Ga4 O12 Zr3(10-1) (No. 12); DFT (r2SCAN); specific surface energy: 0.96 J/m2
Ba3AlF9 (Pnma), Ti on Al's site; DD-RSH-CAM; (+1/0) charge transition level above the VBM: 6.03 eV; (+1/0) charge transition level below the CBM: 6.72 eV; (0/−1) charge transition level above the VBM: 9.78 eV; (0/−1) charge transition level below the CBM: 2.97 eV; (−1/−2) charge transition level above the VBM: 11.30 eV; (−1/−2) charge transition level below the CBM: 1.45 eV
Ir1 Sc1 Ti1 (No. 189); hybrid DFT (HSE06); lowest optical phonon frequency at Γ (imaginary shown as negative): -33.02 1/cm
MoF5 (C2/m); rVV10; formation enthalpy: -2.59 eV atom⁻¹; vs measured: formation enthalpy -1385 kJ/mol
Fe1 Pt2 (No. 71); DFT (r2SCAN); electric field gradient Vzz at Fe: 0.77 ×10²¹ V/m²
Cs2 S1 Te2 V1 (No. 12); r2SCAN+rVV10; b-axis hole effective mass: 2.8 mₑ; hole effective mass at 2° from the c axis: 27 mₑ
C14H10CuN4O6S2 (No. 2); hybrid DFT (HSE06); calculated minimum direct band gap: 3.63 eV
Pt3Al (I4/mcm); LDA+SOC; DOS near EF (about ±0.4 eV): 0.515 states/eV per atom
K2WO4 (potassium tungstate) (No. 12), positive charge carriers (holes); HSE06+SOC; S (300 K, doping 1e+18 cm⁻³): 639 uV/K; S (300 K, doping 1e+19 cm⁻³): 441 uV/K; S (300 K, doping 1e+20 cm⁻³): 248 uV/K; S (300 K, doping 1e+21 cm⁻³): 87 uV/K
Ni4 U1 Zn1 (No. 216); DFT (r2SCAN); maximum atomic magnetic moment μ_max: 1.53 Bohr magnetons; saturation magnetization: 0.00 T; magnitude of the spin polarization at the Fermi level: 0.00 %; magnetic energy difference ΔE = E_other − EFM (lowest-energy other order): -26 meV per magnetic atom
Br4 Cs2 F2 W1 (No. 139); r2SCAN+U+rVV10; electron effective mass: 12.00 mₑ
RaTe (radium telluride) (No. 225); PET-MAD-S 1.6 (machine-learned potential); bulk modulus B: 22 GPa
Mg8Rh2Pd (C2/m), (11-1) surface, ending in Mg over Mg and Mg; DFT (r2SCAN); specific surface energy: 0.94 J/m2
NaTl3U2S6 (C2/m); r2SCAN+rVV10; average net Bader charge per Na atom: 0.86 e; average net Bader charge per Tl atom: 0.60 e; average net Bader charge per U atom: 2.07 e; average net Bader charge per S atom: -1.14 e
Ba2NpTaO6 (C2/m); hybrid DFT (HSE06); calculated minimum direct band gap: 1.61 eV
Ni3 Pd1 (No. 166); PBEsol+SOC; magnetic moment: 0.54 μB/atom; vs measured: Ni0.75Pd0.25 (alloy, Fm-3m): saturation moment per atom 0.59 μB
Mg2 Pt3 Sb3 Ta1 (No. 9); hybrid DFT (HSE06); calculated band gap Eg: 0.44 eV
O9 Pu1 Rb2 Si3 (No. 176); DFT (r2SCAN); conduction-band density-of-states effective mass: 12 mₑ; NC (300 K): 1e+21 cm^-3; ΔE to next CB (same spin): 0.00 eV; separation between Ec↑ and Ec↓: 0.96 eV; effective mass of holes: 9.4 mₑ; hole DOS mass mdh: 11 mₑ
O6 Os2 Sr1 (No. 162); DFT (r2SCAN); elastic shear modulus: 41 GPa; E-modulus: 110 GPa
Au1 In1 Sn1 (No. 129); MS0; mean atomic volume: 22.4 A^3/atom
Mg1 Mo1 N2 (No. 194), positive charge carriers (holes); r2SCAN+SOC (remark: The undoped crystal's own electrons and holes change the coefficient by 10 μV/K or more up to 10¹⁸ per cm³ at 900 K, and the second set's often at heavier doping and lower temperature too. Those values hang on the gap, and on giving electrons and holes the same relaxation time. r2SCAN usually makes a gap too narrow. HSE06 gives these bands a gap of 1.24 eV); S (900 K, doping 1e+18 cm⁻³): 320 uV/K; S (900 K, doping 1e+19 cm⁻³): 347 uV/K; S (900 K, doping 1e+20 cm⁻³): 168 uV/K
Sb2 Se1 Y3 (No. 164), I substituting for Se, 1 in 4; DFT (LDA) (remark: doubtful: it includes the strain energy of another functional's geometry); substitutional energy: 1.70 eV
ordered CdSe0.75S0.25 (No. 31), F substituting for S; DD-RSH-CAM; (+1/0) charge transition level above the VBM: 2.23 eV; (+1/0) charge transition level below the CBM: 0.02 eV
orthorhombic perovskite copper selenite; DFT (r2SCAN); magnetic Curie temperature: 36 K; T_ord (mean field): 45 K; Curie-Weiss temperature θCW: 45 K; total magnon bandwidth W_mag: 32 meV; Dsw: 84 meV Å²; A_exch: 0.57 pJ/m; vs measured: Curie temperature 29 K (perovskite)